## ScNiSb(100) (F-43m)/SrAgP(10-10) (P63/mmc) heterojunction
r²SCAN+rVV10 with HSE06 band edges results
conduction band offset of ScNiSb with respect to SrAgP: -0.52 eV

## tetragonal Ni2MnF6 (P42/mnm)
r²SCAN+U results
shear modulus: 38 GPa
elastic modulus: 102 GPa

## triclinic C16H4Cl4N4 (P-1)
r²SCAN+D3(BJ)-ATM results
cell volume per atom: 12.7 Å³ per atom
experiment: volume = 12.89 Å³/atom (296 K, diffraction)

## Hf0.05W0.95Se2 (P63/mmc), disordered solid solution
r²SCAN+rVV10 results
E_mix: 16.8 meV/atom
mixing enthalpy interaction parameter: 1.058 eV per shared site
net spin magnetic moment per atom: 0.01 Bohr magnetons per atom
crystal density: 9.09 g cm⁻³
relative excess volume V^E/V_Vegard: -0.5 %

## WMo4 (C2/m)
DFT (r2SCAN) results
a-axis lattice constant: 13.01 angstrom
length of lattice vector b: 4.457 angstrom
length of lattice vector c: 2.734 angstrom
crystal density: 12.01 g cm⁻³
mean distance to the closest neighbouring atom: 2.730 angstrom
conventional unit cell angle β: 98.03 °

## rhombohedral V3Mn2Al2 (R-3m)
DFT (r2SCAN) results
net magnetic moment μ: 0.00 Bohr magnetons per atom

## trigonal Na6OS2 (P-3m1)
SCAN+rVV10 results
formation energy per atom: -1.29 eV per atom

## monoclinic LiTl2TiCl6 (C2/m)
r²SCAN+U+rVV10 results
net magnetic moment μ: 0.00 Bohr magnetons per atom

## β1-Cu3Al (Fm-3m)
PBEsol+D3(BJ) results
lowest ω_opt(Γ) (< 0 if imaginary): 177.3 cm^-1

## orthorhombic BaMgH4 (Cmcm)
DFT (r2SCAN) results
pressure coefficient of the band gap dE_g/dP: -34.7 meV/GPa
computed band gap volume deformation potential: 1.27 eV
computed direct-gap volume deformation potential aV: 1.45 eV
bulk modulus: 36.6 GPa

## orthorhombic Ac2NpO6 (Pnnm)
DFT (r2SCAN) results
nearest-neighbour Np–O distance: 2.01 angstrom
nearest-neighbour Ac–O distance: 2.45 angstrom

## monoclinic YPt2B2 (C2/c)
DFT (r2SCAN) results
ħω_p (intraband, unscreened): 3.36 eV
smallest principal Drude plasma energy ħω_p: 2.53 eV
first (lowest) plasmon energy: 15.80 eV
total solar absorptance of an opaque surface: 49 %
visible light transmittance of a 10 nm film: 34 %
hyperbolic window width: 0.00 eV

## tetragonal CsK2TeF (P4/mmm)
r²SCAN+rVV10 results
⟨V_Bader⟩(Cs): 35.4 Å3
⟨V_Bader⟩(K): 22.8 Å3
⟨V_Bader⟩(Te): 64.2 Å3
⟨V_Bader⟩(F): 16.8 Å3

## orthorhombic Sn4Sb2TeSe (Fmm2)
r²SCAN+rVV10 results
ρλ along the worst axis: 22.3 ×10⁻¹⁶ Ω m²

## sodium(110) (Im-3m)/lutetium(10-11) (P63/mmc) junction
r²SCAN+rVV10 results
W_sep: 1.08 J m⁻²
minimum interfacial distance: 3.38 angstrom
contact potential difference Φ(Na) − Φ(Lu): -0.482 eV

## monoclinic Ca2AuGa2 (C2/m)
DFT (r2SCAN) results
⟨V_Bader⟩(Ca): 15.0 Å3
⟨V_Bader⟩(Au): 30.6 Å3
⟨V_Bader⟩(Ga): 27.8 Å3

## monoclinic Ba2P2S6 (P21/c)
r²SCAN and r²SCAN+rVV10 results
ε∞: 4.64
lattice contribution to the permittivity ε_latt: 3.87
refr. index: 2.16
birefringence δ: 0.088
R (below Eg): 0.134
high-frequency polarizability α∞: 33.4 Å³ per formula unit

## alpha-MnMoO4
DFT-PBE results
spin moment at the Mn site: 3.98 μ_B

## rhombohedral SrGa3(BO3)4 (R32)
DFT (r2SCAN) results
⟨V_Bader⟩(Sr): 15.4 Å3
⟨V_Bader⟩(Ga): 6.9 Å3
⟨V_Bader⟩(B): 1.5 Å3
⟨V_Bader⟩(O): 13.1 Å3

## triclinic Ag3Nb4O12 (P-1)
DFT (r2SCAN) results
crystal density: 5.89 g cm⁻³
energy above the convex hull of competing phases: 37 meV/atom
crystal binding energy relative to isolated atoms: 5.75 eV per atom

## triclinic FeSc2SnO6 (P1)
hybrid DFT (HSE06) results
largest magnitude of the magnetisation integrated over one Fe-centred atomic sphere: 3.43 μ_B

## Ce0.25Ca0.75Rh2 (Fd-3m), disordered solid solution
DFT (r2SCAN) results
average first-neighbour Ca–Ca interatomic distance: 3.22 angstrom
mean nearest-neighbor Ca–Ce bond distance: 3.29 angstrom
mean nearest-neighbor Ca–Rh bond distance: 3.12 angstrom
average first-neighbour Ce–Ce interatomic distance: 3.35 angstrom
mean nearest-neighbor Ce–Rh bond distance: 3.09 angstrom

## tetragonal TiCo4Ge6 (I-42m)
PET-OMat-S (machine-learned potential) results
Voigt–Reuss–Hill shear modulus: 63.12 GPa
Young's modulus (Voigt–Reuss–Hill average): 164.2 GPa
elastic constant C11: 241.6 GPa
elastic constant C12: 76.61 GPa
elastic constant C13: 83.72 GPa
elastic constant C33: 268.8 GPa

## ML tin diselenide/cobalt disilicide (111) interface
r²SCAN+rVV10 results
unrelaxed interfacial cleavage energy: 1.08 J m⁻²
interfacial separation d_int: 2.28 angstrom
work function Φ of the contact: 5.26 eV
shift of the vacuum level caused by the 2D overlayer: -0.260 eV

## orthorhombic Co4RhPt3 (Pmm2)
r²SCAN+DMFT at 600 K with a fixed double counting results
magnetic-ion share of the DMFT DOS at the gap edge where that share is smaller (0 if gapless or if a wide band sets the gap): 0.00 %

## TiTaMoAl (P4mm), Nb substituting for Ta, 1 in 8
DFT (r2SCAN) results
D(E) averaged from about 0.4 eV below to about 0.4 eV above EF: 0.522 states/eV per atom

## tetragonal NaZnP (P4/nmm), antisite P on the Zn sublattice
hybrid DFT (HSE06) results
remark: further charges may be stable
charge-state transition level (3+/2+) referenced to the VBM: 0.42 eV
charge-state transition level (3+/2+) under the CBM: 1.34 eV
charge-state transition level (2+/+) referenced to the VBM: 0.45 eV
charge-state transition level (2+/+) under the CBM: 1.32 eV
charge-state transition level (+/−) referenced to the VBM: 0.58 eV
charge-state transition level (+/−) under the CBM: 1.19 eV

## triclinic Cs23Ti12O35 (P1)
hybrid DFT (HSE06) results
remark: the magnetic order is undecided
max. atomic moment: 0.33 μ_B
magnetisation μ0M: 0.01 T

## boron arsenate (100) (I-4)/gallium nitride (100) (F-43m) heterojunction
r²SCAN+rVV10 with HSE06 band edges results
valence band offset of BAsO4 with respect to GaN: -2.70 eV
conduction band offset of BAsO4 with respect to GaN: 1.04 eV

## orthorhombic WPd2Pt6 (Immm)
PET-OMAD-S (machine-learned potential) results
bulk modulus B: 253 GPa

## hexagonal Mg3BN3 (P63/mmc)
DFT-PBEsol results
lowest ω_opt(Γ) (< 0 if imaginary): 49.87 cm^-1

## orthorhombic BaMgTe2O7 (Ama2), temp. 300 K
DFT (r2SCAN) results
50% quantile of the κL-weighted phonon frequency distribution for a 100 nm grain size: 67 cm^-1
90% quantile of the κL-weighted phonon frequency distribution for a 100 nm grain size: 292 cm^-1